HgTlF2 (C2/m, No. 12) was studied in r2SCAN+rVV10, where its wavenumber of the lowest optical phonon at the Γ point equals 27 cm-1 and its wavenumber of the highest vibrational mode at the Brillouin zone center with TO–LO splitting equals 397 cm-1. Within PBE+D3(BJ), a free-standing 2D crystal of gallium monosulfide (GaS) (R3m, No. 160) (4 layers) is found to have a cleavage energy Ecl of 0.31 J/m². Within r2SCAN meta-GGA, Ba2ThHfO6 (I4/m) is found to have a density of 7.91 g/cm^3, a signed distance to the hull of all other phases (positive above) of 39 meV atom⁻¹ and a cohesive energy per atom of 6.96 eV/atom. Within r2SCAN+U+rVV10, corundum-type dicobalt trioxide is found to have a density of 6.54 g/cm^3 and a signed distance to the hull of all other phases (positive above) of 31 meV atom⁻¹. Experimentally, Co2O3 (phase not stated) has a density of 5.1 g/cm³. Within WC, A15 SnTa3 is found to have a DOS near EF (about ±0.2 eV) of 1.130 states/eV per atom. LiSi4C2N3 (C222_1, No. 20) was studied in r2SCAN meta-GGA, where its volume equals 9.7 Å3/atom. Within DFT (PBE), AlIn2PAs2 (I-4m2, No. 119) is found to have a calculated direct band gap of 0.464 eV. Within r2SCAN meta-GGA, Os2Gd2I (P-6m2, No. 187) is found to have an enthalpy of formation of -0.62 eV/atom. Within r2SCAN meta-GGA, AgMgCl3 (Cmcm) is found to have a static k value of 10.9. Within r2SCAN+rVV10, TlScZrS4 (C2/m) is found to have a calculated minimum direct band gap of 1.80 eV. Al3Pt2Si (Pn-3m, No. 224) was studied in r2SCAN meta-GGA, where its average interband ε2 from 800 to 2500 nm equals 41.5, its average C_abs/V of a small sphere in water (λ = 700–1350 nm) equals 2.3 μm² per μm³ and its average C_abs/V of a small sphere in water (λ = 400–700 nm) equals 35.3 μm² per μm³. Within HSE06@PBE, cubic caesium silver antimony chloride is found to have a calculated direct band gap of 3.334 eV. Within r2SCAN meta-GGA, ZrHfMg (P-3m1, No. 164) is found to have a volume of 23.0 Å3/atom. Within r2SCAN meta-GGA, V11Al5 (Pm-3m) is found to have a density of 5.03 g/cm^3, a signed distance to the hull of all other phases (positive above) of 23 meV atom⁻¹, a cohesive energy per atom of 4.60 eV/atom and a density of states at the Fermi energy of 0.65 per eV per atom. Within PBEsol0, In3ScO6 (R3, No. 146) is found to have a calculated direct band gap of 4.438 eV. FeCuF7 (P-1, No. 2) was studied in r2SCAN meta-GGA, where its maximum atomic magnetic moment μ_max equals 2.95 μB, its μ_0M_s equals 0.00 T and its energetic preference for ferromagnetism over the lowest-lying alternative ordering equals -148 meV per magnetic atom. delafossite silver indium oxide was studied in TPSS, where its calculated direct band gap equals 1.016 eV. When it is measured, the smallest direct gap is 3.0 eV (3-layer polytype, powder, diffuse reflectance). Within r2SCAN meta-GGA, RhAsS (Pca2_1, No. 29) is found to have a density of 7.11 g/cm^3, a signed distance to the hull of all other phases (positive above) of -176 meV atom⁻¹ and a cohesive energy per atom of 4.50 eV/atom. As measured, RhAsS (pyrite type, Pa-3) has a density of 7.22 g/cm³ (298 K, X-ray density). TiSi2C3 (I-4m2, No. 119) (+1% biaxial strain in the (001) plane) was studied in HSE06 hybrid DFT, where its calculated direct band gap equals 1.713 eV. A free-standing 2D crystal of platinum disulphide (PtS2) (P-3m1, No. 164) (3 layers) was studied in PET-OMat-S+D3(BJ) (machine-learned potential), where its cleavage energy Ecl equals 0.64 J/m². Within DFT (PBE), Pt3EuCa2P3 (P-62m, No. 189) is found to have a volume of 20.5 Å3/atom. Cs5K5Te2Se3 (I-4m2) was studied in DFT (PBE), where its enthalpy of formation equals -1.05 eV/atom. rocksalt barium monosulfide (+2.4% biaxial strain in the (001) plane) was studied in DFT (PBEsol), where its density equals 4.224 g/cm^3, its average nearest-neighbor distance ⟨dNN⟩ equals 3.151 Å, its shortest Ba–neighbor distance in the first coordination shell equals 3.151 Å, its longest Ba–neighbour distance in the first coordination sphere equals 3.251 Å and its out-of-plane strain normal to (001) equals -0.742 %. Measurements on unstrained BaS (Fm-3m) find a density of 4.33 g/cm³ (x-ray). W4Rb2O13 (P2, No. 3) was studied in r2SCAN meta-GGA (remark: without LO-TO splitting), where its top zone-centre optical mode equals 976 cm-1.